How well do first-principles methods describe KU2Se6 (Immm)?

### Volume
| source | value | notes |
|---|---|---|
| MACE-MPA-0 (machine-learned potential) | 27.53 Å³/atom | calculated |
| r2SCAN+rVV10 | 27.11 Å³/atom | calculated |
| DFT (PBE) | 27.61 Å³/atom | calculated |
| r2SCAN meta-GGA | 27.77 Å³/atom | calculated |
| DFT (PBEsol) | 25.77 Å³/atom | calculated |
| expt. | 27.17 Å³/atom | 153 K, diffraction |